DFT results

Q: What does r²SCAN give for rhombohedral PtAg6 [R-3m, rhombohedral]?
A: The d_NN(Pt–Ag) is 2.78 Å and the minimum Ag–Ag interatomic distance is 2.79 Å.

Q: What does r²SCAN give for the (10-12) hexagonal LiSrCd4 surface [P6/mmm, hexagonal]?
A: The work function is 3.39 eV.

Task: estimate the vdW-DF3-opt2 result for orthorhombic Sc4CP2 [Pbam, orthorhombic] (remark: doubtful: it includes the strain energy of another functional's geometry).
Answer: formation enthalpy -1.15 eV/atom

Q: What does HSE06 give for the (100) monoclinic Bi3In5S12 surface [C2/m, monoclinic] (outermost layer S, subsurface S and In, from the bulk band edges)?
A: The surface ionisation energy is 6.82 eV.

Q: What does r²SCAN give for cubic InSnAs [F-43m, cubic]?
A: The average volume per atom is 28.7 Å3/atom.

Q: What does r²SCAN give for cubic Fe3PtN [Pm-3m, cubic]?
A: The largest atomic magnetic moment is 2.66 μ_B, the magnetization is 1.79 T, the abs((N_↑ − N_↓)/(N_↑ + N_↓)) at E_F is 71 % and the energy by which FM order is favored over the best competing order is 94 meV per magnetic atom.
Measurements on it find a saturation moment per atom of 1.55 μB.

Q: What does r2SCAN+rVV10 give for Ba2La4As3O2 [I4/mmm]?
A: The average volume of barium atoms by Bader partitioning is 30.3 Å^3, the average volume of lanthanum atoms by Bader partitioning is 22.7 Å^3, the average volume of arsenic atoms by Bader partitioning is 39.6 Å^3 and the average volume of oxygen atoms by Bader partitioning is 14.3 Å^3.

Q: What does r2SCAN+SOC give for orthorhombic TaV4Al3 [Pmmm, orthorhombic]?
A: The m_orb(Ta) for M ∥ b is -0.024 μ_B.

Q: What does HSE06 give for orthorhombic Y3Pa3Hf2O16 [C222, orthorhombic]?
A: The theoretical E_g is 4.79 eV.

Task: estimate the PET-OMat-S (machine-learned potential) result for Zr2CS MAX phase [P6_3/mmc, hexagonal].
Answer: average volume per atom 15.5 Å3/atom
When it is measured, the volume is 15.12 Å³/atom (diffraction).

Q: What does r²SCAN give for the (301) orthorhombic Be3SiB2 surface [Pnma, orthorhombic]?
A: The surface energy per unit area is 1.73 J/m^2.

Q: What does r2SCAN+U give for orthorhombic Rb2LiTiF6 [Immm, orthorhombic]?
A: The average volume per atom is 14.1 Å3/atom.

Q: What does r²SCAN give for cubic Mn2Zn11 [I-43m, cubic]?
A: The d_NN(Mn–Zn) is 2.61 Å and the minimum Zn–Zn interatomic distance is 2.62 Å.

Q: What does r2SCAN+rVV10 give for AgAlTe2(110) covered by V3B4(001)?
A: The shortest film–substrate distance is 2.27 Å and the interface dipole potential step ΔV is -0.48 eV.

Task: estimate the rev-vdW-DF2 result for rhombohedral TlPm2I2 [R-3m, rhombohedral].
Answer: formation enthalpy -0.97 eV/atom

Q: What does MACE-MPA-0 (machine-learned potential) give for tetragonal U2CoC2 [I4/mmm, tetragonal] (remark: without LO-TO splitting)?
A: The maximum zone-center phonon frequency (no LO-TO splitting) is 551 cm⁻¹.

Q: What does r2SCAN with HSE06 band edges give for a sulfur vacancy defect (VS) in chalcopyrite CuGaS2 [I-42d, tetragonal]?
A: The (0/1-) thermodynamic transition level above the valence band edge is 1.68 eV, the (0/1-) thermodynamic transition level below the conduction band edge is 0.47 eV, the (1-/2-) thermodynamic transition level above the valence band edge is 1.94 eV and the (1-/2-) thermodynamic transition level below the conduction band edge is 0.21 eV.

Task: estimate the r2SCAN+rVV10 result for rhombohedral Cs8H3Br4Cl [R-3m, rhombohedral].
Answer: electron eff. mass (ab plane) 0.59 m0 and electron effective mass along c 0.77 m0

Task: estimate the WC result for rhombohedral Sr2AuP [R3m, rhombohedral] (remark: doubtful: it includes the strain energy of another functional's geometry).
Answer: formation enthalpy -0.83 eV/atom

Q: What does r²SCAN give for the (102) tetragonal AgZn2AlTe4 surface [I-42m, tetragonal]?
A: The surface ionisation energy is 5.44 eV.

Q: What does r²SCAN give for monoclinic KNaAgF6 [C2, monoclinic]?
A: The Curie-Weiss temperature θ_CW is -0.29 K.

Task: estimate the r2SCAN+rVV10 result for C3H9Li2NO7S [P-1].
Answer: magnitude of e²qQ/h at the S site 2.88 MHz and highest NQR transition frequency for S 1.48 MHz

Task: estimate the r²SCAN result for CaPdSn [Pnma].
Answer: mean Bader effective charge Q_B of Ca 1.39 e, mean Bader effective charge Q_B of Pd -1.16 e and mean Bader effective charge Q_B of Sn -0.23 e

Q: What does HSE06 give for orthorhombic K3NbO(AsO4)2 [Pnma, orthorhombic]?
A: The theoretical smallest direct band-gap energy E_g,dir is 5.01 eV and the theoretical E_g^SOC is 5.00 eV.

Task: estimate the r²SCAN result for monoclinic Mg4Ag2In5 [P2/m, monoclinic].
Answer: color coordinate L* 93, CIE a* 0.00, b* 1 and C*_ab 2

Task: estimate the r²SCAN result for monoclinic W3Al8 [C2/m, monoclinic].
Answer: color coordinate L* 76, CIE a* -1, b* -2 and C*_ab 2

Q: What does r2SCAN0 give for Rb3Ba2W2O8(AsO4) [P-1]?
A: The theoretical E_g is 6.50 eV.

Task: estimate the r²SCAN result for the (100) surface of CoNiSi [Pnma] (ending in Co over Ni).
Answer: surface energy per unit area 2.12 J/m^2

Q: What does HSE06+SOC give for p-type transport in hexagonal CdSe [P6_3mc, hexagonal]?
A: The absolute Seebeck coefficient S(T = 600 K) at doping level N = 1e+18 cm⁻³ is 595 μV/K, the absolute Seebeck coefficient S(T = 600 K) at doping level N = 1e+19 cm⁻³ is 397 μV/K, the absolute Seebeck coefficient S(T = 600 K) at doping level N = 1e+20 cm⁻³ is 205 μV/K and the absolute Seebeck coefficient S(T = 600 K) at doping level N = 1e+21 cm⁻³ is 68 μV/K.

Task: estimate the r²SCAN result for tetragonal Sc5InSi2 [I4/mcm, tetragonal] (remark: metallic, and in good metals electrons carry most of the heat).
Answer: B/G 1.47, speed of sound (longitudinal) 6.21 km s⁻¹, v_t 3.71 km s⁻¹, Debye sound velocity v_D 4.11 km s⁻¹, Debye temperature T_D 443 K and κ_min 0.99 W/(m K)

Task: estimate the r2SCAN+rVV10 result for monoclinic C14H11Cl2N [P2_1, monoclinic].
Answer: electron effective mass along b 1.8 m0 and electron effective mass m* along a direction tilted 3° from the reciprocal axis a* 9.6 m0

Q: What does r²SCAN give for cubic Ni20Al3B6 [Fm-3m, cubic]?
A: The rms vibrational amplitude of nickel along a single axis at T = 0 K is 0.038 Å, the rms vibrational amplitude of aluminum along a single axis at T = 0 K is 0.052 Å and the rms vibrational amplitude of boron along a single axis at T = 0 K is 0.057 Å.